First-principles data

strontium tungsten oxide (SrWO$_{4}$) (space group P4/nbm, #125) by HSE06 => theoretical electronic band gap 5.36 eV
YTaON$_{2}$ (space group Pnma, #62) by HSE06 => theoretical direct band gap 2.10 eV, bandgap calculated with spin–orbit coupling (SOC) 1.96 eV, theoretical SOC-corrected minimum direct gap 1.96 eV [lab value: YTaON2 (alloy, Pnma): band gap = 2.1 eV (diffuse reflectance)]
Ba6GeO2 (space group C2/m) by r²SCAN+rVV10 (remark: elastically unstable) => stiffness coefficient c$_{46}$ 0.0 GPa
La$_{2}$Zn$_{3}$Al (space group Imm2, #44) by r2SCAN => La 5d projected DOS at the Fermi level (states/eV per La atom) 1.45, La 4f projected DOS at the Fermi level (states/eV per La atom) 0.10, Zn 3d projected DOS at the Fermi level (states/eV per Zn atom) 0.015, Al 3p projected DOS at the Fermi level (states/eV per Al atom) 0.68
monoclinic hafnium(IV) oxide, Cu-on-Hf substitution (Cu$_{Hf}$) by DD-RSH-CAM (remark: further charges may be stable) => (2-/1+) defect level above the top of the valence band 1.83 eV, (2-/1+) defect level below the bottom of the conduction band 5.04 eV, (3-/2-) defect level above the top of the valence band 5.74 eV, (3-/2-) defect level below the bottom of the conduction band 1.13 eV
cubic MgCu$_{2}$(100) on SiO$_{2}$(001) (I$\bar{4}$2d) by r²SCAN+rVV10 => closest atomic contact across the interface 1.96 Å, interface dipole -2.12 eV
Fd-3m Si(110) on P-4m2 AlGaAs2(100) [zincblende (110)], fit 2 by r²SCAN+rVV10 with dielectric-dependent hybrid r²SCAN band edges (remark: not checked against measurements) => VBO (film − the substrate) 0.20 eV, CBO (film − the substrate) -0.54 eV
BaSn3Te4 (space group Cmmm) by r²SCAN+rVV10 shifted to the HSE06 gap => n$_{a}$(589 nm) 4.94, refractive index n along [010] at λ = 589 nm 4.40, refractive index along the c axis at 589 nm 5.24
TlVO$_{2}$(SO$_{4}$)·3H$_{2}$O (space group P2$_{1}$, #4) by r2SCAN => wavenumber ν̃ of the most intense IR line 3054 cm^-1, highest infrared intensity among the vibrational modes 1649 km/mol, total intensity of the IR-active modes 17528 km/mol, wavenumber of the highest-lying longitudinal polar phonon 3682 cm^-1
amorphous SiO2/largely crystalline HfO2 with an oxide layer of 75% Dy and 25% Ti by r²SCAN with HSE06's opening (remark: a learned potential made the glass; 4f levels left out) => theoretical slab energy gap (E$_{c}$ − E$_{v}$) 4.654 eV
Sr$_{7}$In$_{3}$N$_{2}$ (space group Cmmm, #65) by r²SCAN+rVV10 => D$_{calc}$ 4.63 g/cc, formation energy with respect to competing phases 19 meV atom⁻¹, cohesive energy (E$_{coh}$) 3.25 eV/atom, DOS at E$_{F}$ 0.51 per eV per atom
Ga$_{4}$BAs$_{5}$ (space group R3m, #160) by MACE-MPA-0 (machine-learned potential) => min. optical phonon freq. at Γ (imag. as negative) 43.98 cm^-1
Hg$_{0.5}$Zn$_{0.5}$S$_{0.25}$Se$_{0.75}$/Zn$_{0.75}$Cd$_{0.25}$S$_{0.625}$Te$_{0.375}$ heterostructure, (001) orientation, at the in-plane lattice constant of ZnSe by HSE06 with spin–orbit coupling => theoretical band gap of the first layer 1.018 eV
HfTi$_{4}$N$_{5}$ (space group I4/mmm, #139) by r2SCAN => total magnetic moment per atom 0.00 μ_B/atom
phi-AgIn$_{2}$, uniaxial strain ∥ [001]: -0.75% by HISS (remark: doubtful: the k-mesh, or the interpolation on it, may be too coarse) => strain energy 0.112 meV atom⁻¹, uniaxial stress (+ tensile, − compressive) -0.454 GPa
Bi$_{3}$TaO$_{7}$ (space group C222$_{1}$, #20) by r2SCAN => energy above the ground-state hull 20 meV atom⁻¹, cohesive energy (E$_{coh}$) 5.05 eV/atom, D$_{calc}$ 9.33 g/cc, heat of formation with spin-orbit effects included -1.760 eV/atom [lab value: Bi3TaO7 (phase not stated): density = 9.327 g/cm³ (from XRD lattice parameters)]
Ti$_{4}$Ga$_{3}$ (space group P6/mmm, #191) by r2SCAN => ρλ product along the least favorable axis 25.1 ×10⁻¹⁶ Ω m²
MgAgSn (space group F$\bar{4}$3m, #216) by r²SCAN+SOC => formation energy -0.15 eV/atom
LaNiBi (space group F$\bar{4}$3m, #216), applied [001]–[110] shear of +3.6% by PET-OMat-S (machine-learned potential) => min. optical phonon freq. at Γ (imag. as negative) 105.5 cm^-1
Sr$_{3}$SiO (space group Imma, #74) by r²SCAN+rVV10 => energy offset between the first and second valence bands 0.00 eV
Ba$_{2}$RhPd$_{3}$As$_{4}$ (space group P$\bar{4}$m2, #115) by r2SCAN => unscreened free-carrier plasma energy ħω_p 4.16 eV, unscreened plasma energy (minimum over polarisation directions) 1.18 eV, lowest plasmon excitation energy 12.77 eV, LSPR quality factor −ε′/ε″ (λ = 633 nm) 0.38, solar absorptivity of the opaque material 45 %, T$_{lum}$ (film thickness 10 nm) 48 %
K$_{2}$PdTe (space group Cmcm, #63) by r²SCAN+rVV10 => total magnetic moment per atom 0.00 μ_B/atom
FeSn(BO3)2 (space group P-1) by HSE06 => theoretical electronic band gap 3.02 eV
CsGeO$_{6}$Cl (space group P312, #149) by LDA => volume 14.1 Å³/atom